DFT results

At the r2SCAN level, ZrTaGaC (space group P-6m2) shows a density of states at the Fermi level with spin-orbit coupling of 0.35 per eV per atom. At the r2SCAN with spin–orbit coupling level, electrons in Ba2CaSnSe4 (space group P2/m) shows a S at carrier concentration 1e+18 cm⁻³ and T = 900 K of -659 μV/K, a S at carrier concentration 1e+19 cm⁻³ and T = 900 K of -461 μV/K, a S at carrier concentration 1e+20 cm⁻³ and T = 900 K of -268 μV/K and a S at carrier concentration 1e+21 cm⁻³ and T = 900 K of -109 μV/K. According to r2SCAN+rVV10, RbCdPuS3 (space group P21/m) has a μ_0M of 0.34 T. According to PBEsol, Cs2MoOBr5 (space group I4mm) has an effective mass of electrons of 1.32 m0. At the HSE06 level, an O vacancy in R-Nb2O5 (4i site at (0.15, 0, 0.51)) (remark: further charges may be stable) shows a spectral width of the emission at room temperature (h⁺ capture, initial q = +1) of 0.54 eV. According to r2SCAN, Eu3LiO4 (space group Pnma, orthorhombic) has an interband contribution to ε_2 at 0.5 eV of 4.8, an interband contribution to ε_2 at 0.75 eV of 2.4, an interband contribution to ε_2 at 1 eV of 1.3, an interband contribution to ε_2 at 1.25 eV of 1.5, an interband contribution to ε_2 at 1.5 eV of 1.8 and an interband contribution to ε_2 at 2 eV of 2.3. According to r2SCAN+rVV10, SnTbRbBr6 (space group P312, trigonal) (remark: 4f levels left out) has an E above hull of 39 meV/atom, a crystallographic density D_x of 4.07 g/cm³ and an E_form (SOC) of -1.656 eV/atom. At the r2SCAN level, AlFe2Si (space group Fm-3m, cubic) shows a 3d-projected electron count per Fe site in the occupied bands of 7.2, a centroid of the occupied Fe 3d PDOS (E_F = 0) of -1.55 eV, a 3p-projected electron count per Al site in the occupied bands of 2.2, a centroid of the occupied Al 3p PDOS (E_F = 0) of -4.75 eV, a 3p-projected electron count per Si site in the occupied bands of 2.8 and a centroid of the occupied Si 3p PDOS (E_F = 0) of -4.84 eV. According to PET-MAD-S 1.6 (machine-learned potential), Ba3PdO4 (space group I4/mmm) has a mean atomic volume of 18 Å^3/atom. According to r2SCAN+rVV10, CdI2-type PtO2 has a calculated direct band gap of 2.31 eV and a bandgap calculated with spin–orbit coupling (SOC) of 1.70 eV. When PtO2 (P-3m1) is measured, the band gap is 1.8 eV (nanostructure, quoted from Jin et al.). At the r2SCAN+rVV10 level, AlKH4P4O14 (space group P-1, triclinic) (at 300 kelvin) shows a cubic anharmonicity of the forces at classical thermal amplitudes as a percentage of the harmonic term of 14. According to r2SCAN+U, MnFe3V2P6O24 (space group P1, triclinic) has an elastic stiffness constant C45 of -1.4 GPa, an elastic stiffness constant C46 of 6.4 GPa and an elastic stiffness constant C56 of 15.6 GPa.